Calculated properties

DFT (r2SCAN) run on MnCo3 (Fm-3m) finished: volume = 11.5 Å³/atom
r²SCANh run on CuHg(SeO3)2 (P21/c) (remark: in its own antiferromagnetic order) finished: net moment = 0.00 μB/atom
r²SCAN+rVV10 run on Si₀.₅₄Al₀.₄₆O₁.₇₇ glass (remark: a learned potential made the glass) finished: Cahill-Pohl minimum thermal conductivity at 300 K = 1.1 W/(m K), Cahill-Pohl minimum thermal conductivity at high temperature = 1.4 W/(m K), longitudinal speed of sound = 6.23 km/s, transverse speed of sound = 3.60 km/s
r²SCAN+U+rVV10 shifted to the HSE06 gap run on layered double perovskite Cs₄Bi₂MnCl₁₂ finished: refractive index at 589 nm (across c) = 1.93, refractive index at 589 nm (along c) = 1.92
r²SCAN+rVV10 run on CsTlBr3 (R-3) finished: volume = 38.3 Å³/atom
DFT (r2SCAN) run on ErAsTe (Pnma) finished: vibrational free energy (50 K) = 22 meV/atom, vibrational free energy (100 K) = 17 meV/atom, vibrational free energy (200 K) = -8 meV/atom, vibrational free energy (298 K) = -44 meV/atom, vibrational free energy (600 K) = -200 meV/atom, vibrational free energy (1000 K) = -465 meV/atom
DFT (r2SCAN) run on Zr₃Pd₃Zn₂ (P6₃/mcm) finished: mean Bader charge (Zr) = 1.40 e, mean Bader charge (Pd) = -1.49 e, mean Bader charge (Zn) = 0.13 e
DFT (r2SCAN) run on DyAgPb (P6₃mc), (0001) face, Ag termination above Pb and, on the other side, Dy termination above Pb finished: mean surface energy = 1.27 J/m², mean tensile surface stress averaged over directions = -0.2 N/m
r²SCAN+U and HSE06 run on usovite-type Ba₂CaCuFe₂F₁₄ finished: static permittivity = 9.6
SevenNet-0+D3(BJ) (machine-learned potential) run on CaTiF5 (C2/c) finished: volume = 15.1 Å³/atom; vs lab value: volume = 14.94 Å³/atom (293 K, diffraction)
DFT (r2SCAN) run on SrCaZnSn (F-43m) finished: plasma frequency = 0.53 eV, rms Fermi velocity = 3.04 ×10⁵ m/s, resistivity times mean free path = 604 ×10⁻¹⁶ Ω m²
DFT-PBEsol run on ZrIrNiSn (R3m) finished: density of states within about 0.2 eV of the Fermi level = 0.772 states/eV per atom, mean Fermi velocity = 3.051 10⁵ m/s
DFT (r2SCAN) run on 12R-Ba₄ZrRu₃O₁₂ finished: vibrational free energy (50 K) = 56 meV/atom, vibrational free energy (100 K) = 53 meV/atom, vibrational free energy (200 K) = 41 meV/atom, vibrational free energy (298 K) = 20 meV/atom, vibrational free energy (600 K) = -81 meV/atom, vibrational free energy (1000 K) = -271 meV/atom
DFT (r2SCAN) run on MoRu₃ (Imm2) finished: volume = 14.0 Å³/atom
DFT (r2SCAN) run on NiP/AlN(101̄0) contact finished: interface energy = 2.10 J/m²
DFT-PBEsol run on LaRhGe (I41md), (110) surface, 4.6 Å film finished: work function = 3.12 eV
r²SCAN+rVV10 run on Tl₂DyBiSe₄ (P2/m) finished: hole mass (at 6° from the normal to the ab plane) = 0.24 m_e, hole mass (at 6° from a) = 0.50 m_e, hole mass (along b) = 0.51 m_e
r²SCAN+rVV10 with HSE06 band edges run on metacinnabar (HgS), In substitutional on Hg (In_Hg) (remark: Its formation energy is below zero at every Fermi level, so either the crystal takes up this defect in bulk, or a competing phase that would limit it isn't listed) finished: transition level above valence band (+1/0) = 0.39 eV, transition level below conduction band (+1/0) = 0.00 eV
r²SCAN+rVV10 run on BaLa₂Se₄ (I4̄2d), 600 K finished: lattice thermal conductivity = 0.84 W/(m K), isotopically pure lattice thermal conductivity = 0.84 W/(m K), lattice thermal conductivity in 100 nm grains = 0.77 W/(m K), lattice thermal diffusivity = 0.58 mm²/s, isochoric heat capacity = 1.45 MJ/(m³ K), heat capacity weighted anharmonic linewidth percent of frequency = 3.4
hybrid DFT (HSE06) run on HfZrO₄ (Pc), Ga–La defect pair (Ga_Hf–La_Zr), alloy in an ordered configuration (remark: some electrons of Ga_Hf–La_Zr(-4) may be the host's own; the host may rearrange around Ga_Hf–La_Zr(-4); some electrons of Ga_Hf(-3) may be the host's own; the host may rearrange around Ga_Hf(-3)) finished: binding energy (positive if they attract) (Fermi level at the conduction band's bottom) = -0.22 eV
r²SCAN+rVV10 run on cubic Rb₂SnCl₆(110)/cubic InP(110) junction finished: work of separation = 0.360 J/m², shortest distance across = 2.11 Å, interface dipole = 0.117 eV
r²SCAN+U run on Pu₂BrF₄ (R3̄m) finished: computed band gap with spin-orbit coupling = 0.00 eV
r²SCAN+rVV10 run on La₂AlSb₄ (P4̄m2), (111) face, a half layer of Al termination above La finished: work function = 3.50 eV
r²SCAN+rVV10 with HSE06 band edges run on Ba4SeS3 (Cmmm), V on Ba's site, site 4j at 0 0.25 0.5 finished: zero phonon line (hole capture at charge 0) = 1.75 eV, relaxation energy (hole capture at charge 0) = 0.92 eV, mean phonon energy (hole capture at charge 0) = 22 meV, lower bound on the Huang Rhys factor (hole capture at charge 0) = 41.7, classical barrier to nonradiative capture (hole capture at charge 0) = 0.19 eV, emission peak if radiative (hole capture at charge 0) = 0.83 eV